Simulation summary

* Rb2Ag2SiTe4 (Ccce): r2SCAN+rVV10 total magnetic moment per atom 0.00 μ_B/atom
* LiTi2N3 (Cmcm): r2SCAN+rVV10 mean atomic volume 11.0 Å^3/atom
* RbCdZrF7 (Cmcm): r2SCAN meta-GGA E_f -3.44 eV/atom
* rhombohedral antimony (R-3m), +1% biaxial strain in the (10-10) plane: DFT (PBE) (remark: doubtful) DOS near EF (about ±0.2 eV) 0.081 states/eV per atom, Drude plasma energy ħω_p averaged over directions 1.994 eV
* zinc oxide (ZnO) (F-43m), +1% biaxial strain in the (001) plane: WC mean atomic volume 11.8 Å^3/atom [measured: unstrained ZnO (P63mc): volume 11.90 Å³/atom (298 K, diffraction)]
* zinc selenide (ZnSe), -2.4% uniaxial strain along [001], other dimensions held: r2SCAN meta-GGA calculated lowest direct bandgap 1.912 eV [measured: unstrained ZnSe (cubic, F-43m): band gap 2.6 eV]
* ordered FeGa0.5Al0.5 (I4/mmm): r2SCAN meta-GGA mean atomic volume 12.7 Å^3/atom
* Al2N (I41/amd): DFT (PBEsol) (remark: without LO-TO splitting) highest Γ-point phonon frequency 667 cm^-1
* monoclinic Nb6C5 (C2/m): DFT (PBEsol) DOS near EF (about ±0.4 eV) 0.349 states/eV per atom
* cadmium sulphate (CdSO4) (I-4): DFT (PBEsol) (remark: doubtful) average linear thermal expansion coefficient at 300 K -8.815 ppm/K, mean Gruneisen parameter ⟨γ⟩ (300 K) -0.204
* CaZn5 (P6/mmm), on the lattice of CaCu5: DFT (PBEsol) calculated band gap 0.00 eV
* P4O6S2 (C2/c): r2SCAN+D4 volumetric mass density 2.30 g/cm3
* LaB2N3 (P-62m): r2SCAN meta-GGA mean atomic volume 11.5 Å^3/atom
* K4PdPtTe4 (Pmmm): r2SCAN meta-GGA mean atomic volume 32.7 Å^3/atom
* CaAl4(1 0 1) surface (I4/mmm): DFT (PBE) (remark: perhaps lowered by a distortion) surface energy γ 0.77 J m-2
* Sb2Te2Se (P-3m1): r2SCAN+D4 exfoliation energy (E_exf) 15.1 meV/Å^2
* Mg3SiTe (R3c): DFT (PBE) volumetric mass density 2.98 g/cm3, decomposition energy ΔEd (compound minus competing phases) 140 meV atom⁻¹, crystal binding energy relative to isolated atoms 2.60 eV/atom
* LaMgAsI2 (P3m1): G0W0 with spin-orbit coupling calculated band gap 2.79 eV
* LiMg2InTe4 (Pc): r2SCAN+rVV10 mean atomic volume 33.1 Å^3/atom
* SrLaAuO4 (I4mm): HSE06 hybrid DFT site magnetic moment (max.) 0.16 Bohr magnetons, saturation magnetization 0.03 T, energy of the lowest non-ferromagnetic order relative to the ferromagnetic state 0.0 meV per magnetic atom
* CsCN (R3m): r2SCAN meta-GGA volumetric mass density 3.46 g/cm3, crystal binding energy relative to isolated atoms 4.74 eV/atom [measured: CsCN (Pm-3m): density 3.34 g/cm³]
* PbBe2N2 (I4/mcm): HSE06 hybrid DFT calculated minimum direct band gap 0.70 eV
* 4H-gold: DFT (PBEsol) mean atomic volume 17.0 Å^3/atom [measured: Au (Fm-3m): volume 16.96 Å³/atom (diffraction)]
* Bi4O3S3 (P2/m): DFT (PBEsol) calculated band gap 0.33 eV